First-principles data

With r2SCAN, we obtain for PtAu₃Ga₂ (space group Cmc2₁) an energy above hull of 60 meV/atom, a cohesive energy of 3.86 eV/atom, a states at Fermi level of 0.26 per eV per atom, an unenhanced Sommerfeld coefficient of 3.72 mJ/(mol K²), a density of 15.14 g/cm³ and a formation energy with spin-orbit coupling of -0.252 eV/atom. With r2SCAN, we obtain for HfZrPt₄Al₂ (space group P6̄m2) an energy above hull of 0.0 meV/atom, a cohesive energy of 6.48 eV/atom, a states at Fermi level of 0.48 per eV per atom, an unenhanced Sommerfeld coefficient of 9.04 mJ/(mol K²), a density of 13.45 g/cm³ and a formation energy with spin-orbit coupling of -1.226 eV/atom. Calculations on Zn₅Ga₃ (space group I4̄m2) with r2SCAN yield an energy above hull of 83 meV/atom, a cohesive energy of 1.90 eV/atom, a states at Fermi level of 0.27 per eV per atom, an unenhanced Sommerfeld coefficient of 5.12 mJ/(mol K²) and a density of 7.21 g/cm³. With r2SCAN, we obtain for RuRhZnGe (space group F4̄3m) an energy above hull of 16 meV/atom, a cohesive energy of 4.66 eV/atom, a states at Fermi level of 0.28 per eV per atom, an unenhanced Sommerfeld coefficient of 2.68 mJ/(mol K²) and a density of 10.66 g/cm³. Calculations on LaRh₃Si₂ (space group Imma) with r2SCAN yield an energy above hull of 0.0 meV/atom, a cohesive energy of 6.05 eV/atom, a states at Fermi level of 0.16 per eV per atom, an unenhanced Sommerfeld coefficient of 2.28 mJ/(mol K²) and a density of 8.49 g/cm³. Measurements on it find a Sommerfeld coefficient of 3 mJ/(mol K²) (below about 7 K, from the heat capacity, on a polycrystal). Calculations on CrMn₆Al₅ (space group Cmmm) with r2SCAN yield an energy above hull of 17 meV/atom, a cohesive energy of 3.66 eV/atom, a states at Fermi level of 0.49 per eV per atom, an unenhanced Sommerfeld coefficient of 13.9 mJ/(mol K²) and a density of 5.23 g/cm³. With r2SCAN, we obtain for Ca₂Ir₂Ge (space group C2/c) an energy above hull of 0.0 meV/atom, a cohesive energy of 5.17 eV/atom, a states at Fermi level of 0.18 per eV per atom, an unenhanced Sommerfeld coefficient of 2.15 mJ/(mol K²), a density of 8.60 g/cm³ and a formation energy with spin-orbit coupling of -0.693 eV/atom. With r2SCAN, we obtain for Mo₄Mn (space group I4/m) an energy above hull of 70 meV/atom, a cohesive energy of 5.08 eV/atom, a states at Fermi level of 0.72 per eV per atom, an unenhanced Sommerfeld coefficient of 8.50 mJ/(mol K²) and a density of 9.55 g/cm³.